Simulation summary

r²SCAN+U predicts that FeSe4O10 (Pnc2) has a me* along b of 1.3 m_e, an effective mass of electrons along the crystallographic a axis of 2.9 m_e and an electron effective mass me* along the c direction of 16 m_e.
r²SCAN+rVV10 and r²SCAN predicts that Al5Sb3Se3 (Pmm2) has a maximum thickness-shear electromechanical coupling coefficient k² of 1.3 %, a maximum effective transverse piezoelectric coefficient e31,f of 0.14 C/m² and a largest piezoelectric energy harvesting (PEH) figure of merit of 0.26 GPa.
r²SCAN gives wurtzite-derived Zn2PN3 a formation enthalpy of -0.54 eV per atom.
r²SCAN gives rocksalt SrO (Fm-3m) a volume of 17.2 Å^3/atom. Experimentally, it has a volume of 17.19 Å³/atom (298 K, diffraction).
r²SCAN+rVV10 predicts that Cs2KRhI6 (Fm-3m) has a formation enthalpy of -1.15 eV per atom.
r²SCAN+rVV10 gives SnSbAsSe (R3m) an effective mass of electrons of 0.35 m_e.
HSE06 predicts that Sr2Ga2SiO7 (P2_1) has an ion-clamped dielectric constant of 2.88, a refractive index of 1.70, a linear birefringence of 0.009, an electronic zero-frequency reflectivity R(0) of 0.067 and an electronic polarizability volume of 15.5 Å³ per formula unit.
MACE-MPA-0+D3(BJ) (machine-learned potential) gives MgCdSn4O6 (Pm) ((001)-plane biaxial strain: +1%) a volume of 17.5 Å^3/atom.
r²SCAN+rVV10 gives NbS2Br2 (P-1) an effective mass of electrons of 1.50 m_e.
r²SCAN predicts that CaDyOs2Si2 (P4/nmm) has a crystal density of 8.97 g cm⁻³, a formation energy ΔEcp relative to the most competing phases of 45 meV atom⁻¹ and a N(EF) of 0.64 per eV per atom.
r²SCAN+rVV10 predicts that K3Bi5Cu2S10 (Pnnm) has an energy above the convex hull of 4 meV atom⁻¹, a cohesive energy of 3.44 eV per atom, a crystal density of 5.33 g cm⁻³ and a formation energy with SOC of -0.633 eV per atom.
HSE06 predicts that NaSrCuS2 (P2/c) has a theoretical minimum direct band gap of 3.91 eV and a theoretical band gap in the presence of spin-orbit coupling of 3.38 eV.
r²SCAN gives Zr8Fe3Ge (P422) a crystal density of 6.915 g cm⁻³, an average distance from each atom to its closest neighbor of 2.735 Å, a unit-cell edge length a of 6.628 Å, a unit-cell edge length c of 5.303 Å and a mean distance d_avg of the 10 nearest atoms from the Fe site of 2.772 Å.
HSE06 + spin-orbit coupling predicts that free holes in Al2HfO5 (Cmcm) has a (PF/τ)_max (300 K) of 14 ×10¹⁰ W/(m K² s), a (PF/τ)_max (600 K) of 28 ×10¹⁰ W/(m K² s) and a (PF/τ)_max (900 K) of 35 ×10¹⁰ W/(m K² s).
r²SCAN predicts that La5CoPb3 (P6_3/mcm) has a number of electrons in occupied 5d states per La atom of 2.0, an occupied La 5d band centre relative to EF of -1.58 eV, a number of electrons in occupied 4f states per La atom of 0.2, an occupied La 4f band centre relative to EF of -1.10 eV, a number of electrons in occupied 3d states per Co atom of 7.9 and an occupied Co 3d band centre relative to EF of -1.77 eV.
r²SCAN predicts that the (110) surface plane of TiIr8 (I4/mmm) (thickness t = 23.0 Å) has a mean density of states in a window of roughly ±0.2 eV centred on EF of 1.086 states/eV per atom.